## Ge1 Li1 O5 V1 (P2$_1$/m, #11)
r2SCAN results
mean atomic volume: 12.0 A^3/atom

## La2Mo2Al2C (C2/m)
PBEsol results
mean atomic volume: 20.0 A^3/atom

## O1 Se2 Zr1 (P2$_1$/m, #11), spin-paired calculation
r2SCAN+rVV10 results
mean atomic volume: 20.4 A^3/atom

## CsNa2As (R-3m)
PBEsol results
mean atomic volume: 33.4 A^3/atom

## Ca1 Ga1 Ge1 Ir2 (P4/nmm, #129)
r2SCAN results
mean atomic volume: 17.9 A^3/atom

## Fe2 P1 Si1 Y1 (I4mm, #107)
SevenNet-l3i5 (machine-learned potential) results
mean atomic volume: 14.4 A^3/atom

## Al1 Au2 (P6$_3$/mmc, #194)
PBEsol results
mean atomic volume: 17.1 A^3/atom

## Al1 Cs1 Se2 (Immm, #71), at p = 8 GPa
PBEsol results
mean atomic volume: 25.2 A^3/atom

## C$_6$H$_8$BaN$_6$O$_8$ (P$\bar{1}$, #2)
r2SCAN+rVV10 results
mean atomic volume: 9.5 A^3/atom

## Al4 P4 S1 Zn1 (R3m, #160)
PBEsol results
mean atomic volume: 20.2 A^3/atom

## Ni1 Ti2 W1 (P4/mmm, #123)
r2SCAN results
mean atomic volume: 14.7 A^3/atom

## Sr3Au8Ga3 (C2/m)
r2SCAN results
mean atomic volume: 21.6 A^3/atom

## BaBiO3 (R3)
MACE-MPA-0 (machine-learned potential) results
mean atomic volume: 18.9 A^3/atom
experimental value: BaBiO3 (C2/m): volume = 16.51 Å³/atom (diffraction)

## Ba2 O5 W1 (P1, #1)
HSE06 results
mean atomic volume: 19.6 A^3/atom

## Sr2LaIr (P3m1)
r2SCAN results
mean atomic volume: 41.0 A^3/atom

## Sb2Ga2SSe5 (Cm), +1.5% uniaxial strain along [001]
rev-vdW-DF2 results
mean atomic volume: 24.8 A^3/atom

## Fe1 O3 Rb3 (C2/m, #12)
r2SCAN results
mean atomic volume: 20.0 A^3/atom

## C$_6$H$_{12}$N$_2$O$_5$S (P$\bar{1}$, #2)
r2SCAN+rVV10 results
mean atomic volume: 8.2 A^3/atom
experimental value: volume = 8.58 Å³/atom (100 K, diffraction)

## LaCo2SbN (Cmcm)
r2SCAN results
mean atomic volume: 16.3 A^3/atom

## I8 K3 Sr1 Tl3 (R$\bar{3}$m, #166)
r2SCAN+rVV10 results
mean atomic volume: 45.1 A^3/atom

## B3 O5 Rb1 (P2$_1$2$_1$2$_1$, #19)
r2SCAN results
mean atomic volume: 12.5 A^3/atom
experimental value: volume = 12.75 Å³/atom (diffraction)

## Ge7 Si1 (P$\bar{4}$m2, #115), -3% uniaxial strain parallel to [001]
PBEsol results
mean atomic volume: 22.3 A^3/atom

## Ag1 Cu8 Hg4 Se8 Si3 Te8 (C2, #5)
r2SCAN+rVV10 results
mean atomic volume: 25.0 A^3/atom

## GaVO3 (Cmcm)
r2SCAN+U results
mean atomic volume: 10.1 A^3/atom

## ZrGaGe (I41/amd)
r2SCAN results
mean atomic volume: 18.2 A^3/atom

## IrAlO4 (I41md)
vdW-DF-cx results
mean atomic volume: 9.8 A^3/atom

## In1 Li1 Te2 (P$\bar{3}$m1, #164), at p = 4 GPa
LDA results
mean atomic volume: 23.3 A^3/atom

## Mg2 Mo1 O6 W1 (P1, #1)
r2SCAN+U results
mean atomic volume: 11.0 A^3/atom

## 1T-NiTe2 (P-3m1)
PBEsol results
mean atomic volume: 21.8 A^3/atom
experimental value: volume = 22.94 Å³/atom (diffraction)

## O2 S1 Se1 Zr2 (P4mm, #99)
r2SCAN+rVV10 results
mean atomic volume: 15.9 A^3/atom

## Ba1 Mg1 O1 S1 (P6$_3$mc, #186)
r2SCAN+D3(BJ)-ATM results
mean atomic volume: 22.3 A^3/atom

## Ca1 Cd2 F4 Sb2 Sr2 (I4/mmm, #139)
r2SCAN+rVV10 results
mean atomic volume: 20.6 A^3/atom